PET-OMat-S (machine-learned potential) predicts that D022 tantalum trialuminide (I4/mmm) (-1.5% biaxial strain in (100), no Poisson relaxation) has a lowest optical phonon at the zone centre (negative if imaginary) of 175.2 cm⁻¹.
DFT-r2SCAN gives CuIrTi₂ (Cmcm) a field gradient Vzz (Ti) of -1.62 ×10²¹ V/m², a field gradient's asymmetry (Ti) of 0.78, a quadrupole coupling size (Ti) of 9.65 MHz, a highest NQR line (Ti) of 1.93 MHz, a field gradient Vzz (Cu) of 1.43 ×10²¹ V/m² and a field gradient's asymmetry (Cu) of 0.22.
r2SCAN+rVV10 predicts that the neutral V(Se) defect in Y₈SiTe₃Se₃ (R3̄m) (Se-rich chemical potentials) has a formation energy of 4.75 eV.
DFT-r2SCAN gives MnPtGa (F-43m) a formation energy of -0.55 eV per atom.
DFT-HSE06 gives CuRb₂ClF₃ (Aea2) a calculated least direct gap of 5.08 eV.
r2SCAN+rVV10 gives a bilayer with PtSeTe on top of ZrS₂ (remark: unreliable, as it has next to no gap) a binding energy of 14.8 meV/Å², a spacing of 3.50 Å and an interface dipole of -0.336 eV.
r2SCAN+U gives UCoO₄ (Imma) a mean spins with what they induce (Co) of 3 μB.
r2SCAN+rVV10 predicts that C₁₆H₁₅BrN₂O (P1̄) has a distance to the next valence band of 0.02 eV.
DFT-r2SCAN predicts that distrontium iridium tetroxide (I4/mmm) has a formation energy of -2.18 eV per atom.
r2SCAN with HSE06 band edges predicts that the Tm(In) defect in AlInN₂ (Pna2₁) has a unpaired electrons outside 4f shells (charge +1) of 1 and a unpaired electrons outside 4f shells (charge 0) of 0.00.
r2SCAN shifted to the HSE06 gap predicts that AgNd₃SiS₇ (P6₃) has a refractive index at 589 nm (across c) of 2.73 and a refractive index at 589 nm (along c) of 2.67.
r2SCAN with HSE06 band edges gives the Er(K) defect in K₃ErSi₃O₁₀H₂ (Pnma) (on the 4c site with fractional coordinates (0.13, 0.25, 0.08)) (remark: further charges may be stable) a unpaired electrons outside 4f shells (charge +2) of 0.00, a unpaired electrons outside 4f shells (charge +1) of 1 and a unpaired electrons outside 4f shells (charge 0) of 0.00.
DFT-HSE06 predicts that BaSiN₂ (Cmce) has a calculated band gap of 4.15 eV. As measured, it has a band gap of 4.1 eV (powder, diffuse reflectance).
r2SCAN+U predicts that Ag₂MnB₂O₆ (R3̄) has a volume of 10.5 Å³ per atom.
r2SCAN + spin-orbit coupling gives p-type carriers in Mg₃CaO₄ (Pmmm) a Seebeck coefficient at 900 K (doping 1e+18 per cm³) of 822 μV/K, a Seebeck coefficient at 900 K (doping 1e+19 per cm³) of 624 μV/K, a Seebeck coefficient at 900 K (doping 1e+20 per cm³) of 427 μV/K and a Seebeck coefficient at 900 K (doping 1e+21 per cm³) of 241 μV/K.
rVV10 gives bismuthinite (bismuth sulphide) (Pnma) a formation energy of -0.42 eV per atom. As measured, Bi2S3 (Pnma) has a formation enthalpy of -143.1 kJ/mol (orthorhombic, 298 K).